First-principles data

TaVIr2 [I-4m2] by PBEsol+DMFT -> electronic heat capacity coefficient γ 11.116 mJ/(mol K²)
ScRu2Ga2 [P4/mbm] by PBEsol+DMFT -> electronic heat capacity coefficient γ 4.845 mJ/(mol K²)
Ta2W2Mo [I4mm], +1% uniaxial strain along [100] by PBEsol+DMFT -> electronic heat capacity coefficient γ 5.815 mJ/(mol K²)
Ni5AsTe2 [I4/mmm], nanosheet, 3 layers by PBEsol+DMFT -> electronic heat capacity coefficient γ 16.808 mJ/(mol K²)
SrRhHgGa2 [P4/mmm] by PBEsol+DMFT -> electronic heat capacity coefficient γ 6.470 mJ/(mol K²)
VB3 [C2/m] by PBEsol+DMFT -> electronic heat capacity coefficient γ 2.212 mJ/(mol K²)
LuNbAl4 [F-43m] by PBEsol+DMFT -> electronic heat capacity coefficient γ 1.182 mJ/(mol K²)
CoRuNiAl [P4/nmm], 1 + 1 superlattice by PBEsol+DMFT -> electronic heat capacity coefficient γ 22.292 mJ/(mol K²)
CrMo2C2 [C2/m] by PBEsol+DMFT -> electronic heat capacity coefficient γ 23.140 mJ/(mol K²)
Cr3Fe3N2 [P321], 1 + 1 superlattice by PBEsol+DMFT -> electronic heat capacity coefficient γ 61.208 mJ/(mol K²)
Pd2LiSn [Fm-3m] by PBEsol+DMFT -> electronic heat capacity coefficient γ 3.280 mJ/(mol K²)
Pt3PdNi4(110) [P4mm], 3.8 Å film by PBEsol+DMFT -> electronic heat capacity coefficient γ 90.16 mJ/(mol K²)
TiCoAl2(11-20) [R-3m], 6.9 Å film by PBEsol+DMFT -> electronic heat capacity coefficient γ 28.952 mJ/(mol K²)
TiMoS2Se2 [P-6m2] by PBEsol+DMFT -> electronic heat capacity coefficient γ 3.930 mJ/(mol K²)
CaLaPd2Pb2 [P-3m1] by PBEsol+DMFT -> electronic heat capacity coefficient γ 6.858 mJ/(mol K²)
AlB2-type CrB2 [P6/mmm], +0.75% shear strain between [1-100] and [11-20] by PBEsol+DMFT -> electronic heat capacity coefficient γ 18.672 mJ/(mol K²); vs expt.: CrB2 (P6/mmm): Sommerfeld coefficient = 12.99 mJ/(mol K²) (at a low temperature, from the heat capacity, on a single crystal)
FeAuSb4 [P2/m], +1.5% biaxial strain in the (001) plane by PBEsol+DMFT -> electronic heat capacity coefficient γ 11.694 mJ/(mol K²)
TiInSn [Cmcm] by PBEsol+DMFT -> electronic heat capacity coefficient γ 6.441 mJ/(mol K²)
HfZr2Ti3Sn3 [Amm2] by PBEsol+DMFT -> electronic heat capacity coefficient γ 14.931 mJ/(mol K²)
HfNbSn(001) [I4/mmm], 7.6 Å film by PBEsol+DMFT -> electronic heat capacity coefficient γ 4.872 mJ/(mol K²)
ScNiGa [Imma] by PBEsol+DMFT -> electronic heat capacity coefficient γ 4.614 mJ/(mol K²)
MgCo6As4 [P-6m2] by PBEsol+DMFT -> electronic heat capacity coefficient γ 26.62 mJ/(mol K²)
VHf2S2Se4 [C2] by PBEsol+DMFT -> electronic heat capacity coefficient γ 40.212 mJ/(mol K²)
Co2In3(0001) [P-3m1], 10.5 Å film by PBEsol+DMFT -> electronic heat capacity coefficient γ 20.360 mJ/(mol K²)
ZrVSn [I4/mmm] by PBEsol+DMFT -> electronic heat capacity coefficient γ 6.543 mJ/(mol K²)
Cu4S3 [I4_1/amd] by PBEsol+DMFT -> electronic heat capacity coefficient γ 11.914 mJ/(mol K²)
WVN2 [P-6] by PBEsol+DMFT -> electronic heat capacity coefficient γ 5.528 mJ/(mol K²)
YRu4Sn6 [I-42m] by PBEsol+DMFT -> electronic heat capacity coefficient γ 18.64 mJ/(mol K²)
LaCoNiAs2, (100) film, about 8 Å thick, with Nd for the outermost La by PBEsol+DMFT -> electronic heat capacity coefficient γ 21.710 mJ/(mol K²)
Co4NiAl3 [P4mm], +2.25% shear strain between [001] and [100] by PBEsol+DMFT -> electronic heat capacity coefficient γ 158.16 mJ/(mol K²)
NbWMoMn [Imm2] by PBEsol+DMFT -> electronic heat capacity coefficient γ 4.316 mJ/(mol K²)
Rh3Sn [Pm-3m] by PBEsol+DMFT -> electronic heat capacity coefficient γ 10.364 mJ/(mol K²)